First-principles data

Tb2PtAl6Si4 in R-3m | r2SCAN meta-GGA (remark: 4f levels left out) | energy above hull: 0.0 meV/atom | states at Fermi level: 0.21 per eV per atom | unenhanced Sommerfeld coefficient: 6.5 mJ/(mol K²) | density: 5.16 g/cm³ | formation energy with spin-orbit coupling: -0.580 eV/atom
Zr5Ti3Co2Ag6 in I4mm, at 5 GPa | PBEsol+DMFT | electronic heat capacity coefficient γ: 54.38 mJ/(mol K²)
C40 TaSi2 in P6222 | first-order quasi-harmonic phonons in HSE06 (with r²SCAN's k-mesh correction) | mean linear thermal expansion at 300 K by HSE06: 6.7 10⁻⁶/K | mean linear thermal expansion from 300 to 1000 K by HSE06: 7.4 10⁻⁶/K | mean Grüneisen parameter at 300 K by HSE06: 1.57 | thermal pressure coefficient at 300 K by HSE06: 3.95 MPa/K | Reuss bulk modulus at 300 K by HSE06: 193.5 GPa | heat capacity at constant pressure at 300 K by HSE06: 66.0 J/(mol K); vs measured: linear thermal expansion coefficient 8.9 10⁻⁶/K (293 to 1273 K), bulk modulus 192.5 GPa (295 K, resonant ultrasound spectroscopy), heat capacity 65.34 J/(mol K) (298.15 K)
La4In5 in #193 | r2SCAN meta-GGA | energy above hull: 109 meV/atom | cohesive energy: 3.64 eV/atom | states at Fermi level: 0.79 per eV per atom | unenhanced Sommerfeld coefficient: 16.83 mJ/(mol K²) | density: 6.81 g/cm³
YIrSn in #189 | r2SCAN meta-GGA | energy above hull: 0.0 meV/atom | cohesive energy: 5.75 eV/atom | states at Fermi level: 0.67 per eV per atom | unenhanced Sommerfeld coefficient: 4.71 mJ/(mol K²) | density: 10.5 g/cm³ | formation energy with spin-orbit coupling: -0.900 eV/atom
Sc4Ir2Pd in R-3m | first-order quasi-harmonic phonons in HSE06 (with r²SCAN's k-mesh correction) | mean linear thermal expansion at 300 K by HSE06: 9.6 10⁻⁶/K | mean linear thermal expansion from 300 to 1000 K by HSE06: 10.1 10⁻⁶/K | mean Grüneisen parameter at 300 K by HSE06: 1.73 | thermal pressure coefficient at 300 K by HSE06: 3.61 MPa/K | Reuss bulk modulus at 300 K by HSE06: 123.1 GPa | heat capacity at constant pressure at 300 K by HSE06: 169.4 J/(mol K)
amorphous gallium-cobalt (75 at.% Ga and 25 at.% Co) | r2SCAN meta-GGA (remark: a learned potential made the glass) | vibrational entropy at 300 K: 4.34 k_B per atom | zero-point energy: 29.2 meV/atom
Na2Ca3Al2F14 in I213 | r2SCAN meta-GGA | vibrational entropy (50 K): 29 J/(mol K) | vibrational entropy (100 K): 118 J/(mol K) | vibrational entropy (200 K): 309 J/(mol K) | vibrational entropy (298 K): 468 J/(mol K) | vibrational entropy (600 K): 796 J/(mol K) | vibrational entropy (1000 K): 1056 J/(mol K)
Sc3NiRh2In3 in P-62m | r2SCAN meta-GGA | energy above hull: 32 meV/atom | cohesive energy: 4.57 eV/atom | states at Fermi level: 0.64 per eV per atom | unenhanced Sommerfeld coefficient: 13.59 mJ/(mol K²) | density: 7.49 g/cm³
LaY2InN in P4/mmm | GGA-PBEsol | mean linear thermal expansion coefficient at 300 K: 8.613 10⁻⁶/K | mean Grüneisen parameter at 300 K: 1.306 | heat capacity at constant pressure at 300 K: 119.05 J/(mol K) | entropy at 298.15 K: 179.10 J/(mol K)
BaTb2Mn2O7 in C2/m | r²SCAN+U | energy above hull: 14 meV/atom | states at Fermi level: 0.09 per eV per atom | unenhanced Sommerfeld coefficient: 2.4 mJ/(mol K²) | density: 7.38 g/cm³ | net moment without 4f moments: 8 μB per formula unit
KAg3Cl6 in #65 | r²SCAN+rVV10 | energy above hull: 34 meV/atom | cohesive energy: 2.78 eV/atom | states at Fermi level: 0.35 per eV per atom | unenhanced Sommerfeld coefficient: 8.3 mJ/(mol K²) | density: 3.81 g/cm³
CeB4O6(OH)2Cl in #9 | r²SCAN+U | isochoric heat capacity (50 K): 30 J/(mol K) | isochoric heat capacity (100 K): 82 J/(mol K) | isochoric heat capacity (200 K): 157 J/(mol K) | isochoric heat capacity (298 K): 214 J/(mol K) | isochoric heat capacity (600 K): 310 J/(mol K) | isochoric heat capacity (1000 K): 354 J/(mol K)
Ti5CuBi3 in #193 | PBEsol+DMFT at 600 K with a fixed double counting | magnetic ions' share of the states at the poorer edge of the gap by DMFT, taken as 0 if there is no gap or a wide band sets it: 0.00 % | electronic heat capacity coefficient by DMFT: 15.57 mJ/(mol K²)
Pt3ZnSi5 in C2/c | r2SCAN meta-GGA | energy above hull: 0.0 meV/atom | cohesive energy: 5.16 eV/atom | states at Fermi level: 0.23 per eV per atom | unenhanced Sommerfeld coefficient: 4.77 mJ/(mol K²) | density: 9.15 g/cm³ | formation energy with spin-orbit coupling: -0.507 eV/atom
PdNiP in P4/nmm, (100) surface, 14.3 Å film | PBEsol+DMFT | electronic heat capacity coefficient γ: 3.894 mJ/(mol K²)
TcPdO4 in #14 | PBEsol+DMFT | electronic heat capacity coefficient γ: 14.148 mJ/(mol K²)
Ni9Ga2Te in #123 | r2SCAN meta-GGA | energy above hull: 73 meV/atom | cohesive energy: 4.31 eV/atom | states at Fermi level: 0.64 per eV per atom | unenhanced Sommerfeld coefficient: 18.0 mJ/(mol K²) | density: 9.46 g/cm³ | formation energy with spin-orbit coupling: -0.157 eV/atom
CoAuSn2 in P-3m1 | r2SCAN meta-GGA | energy above hull: 39 meV/atom | cohesive energy: 3.70 eV/atom | states at Fermi level: 0.46 per eV per atom | unenhanced Sommerfeld coefficient: 4.36 mJ/(mol K²) | density: 10.57 g/cm³ | formation energy with spin-orbit coupling: -0.041 eV/atom
Hf2Cu7 in #12 | r2SCAN meta-GGA | energy above hull: 0.0 meV/atom | cohesive energy: 4.61 eV/atom | states at Fermi level: 0.56 per eV per atom | unenhanced Sommerfeld coefficient: 11.79 mJ/(mol K²) | density: 10.95 g/cm³ | formation energy with spin-orbit coupling: -0.169 eV/atom
RbAgPuSe2S in P21/m | r²SCAN+rVV10 | energy above hull: 17 meV/atom | cohesive energy: 4.02 eV/atom | states at Fermi level: 0.24 per eV per atom | unenhanced Sommerfeld coefficient: 3.36 mJ/(mol K²) | density: 6.19 g/cm³ | formation energy with spin-orbit coupling: -1.337 eV/atom
CaNiPN(100) surface in #129, 5.4 Å slab | PBEsol+DMFT | electronic heat capacity coefficient γ: 3.784 mJ/(mol K²)
Na8SnSb4 in #227 | r²SCAN+rVV10 | isochoric heat capacity (50 K): 144 J/(mol K) | isochoric heat capacity (100 K): 251 J/(mol K) | isochoric heat capacity (200 K): 303 J/(mol K) | isochoric heat capacity (298 K): 315 J/(mol K) | isochoric heat capacity (600 K): 321 J/(mol K) | isochoric heat capacity (1000 K): 324 J/(mol K)
ZrTiN2 in R-3m | r2SCAN meta-GGA | vibrational entropy (50 K): 2.0 J/(mol K) | vibrational entropy (100 K): 13.2 J/(mol K) | vibrational entropy (200 K): 43.6 J/(mol K) | vibrational entropy (298 K): 70.8 J/(mol K) | vibrational entropy (600 K): 131.2 J/(mol K) | vibrational entropy (1000 K): 180.0 J/(mol K)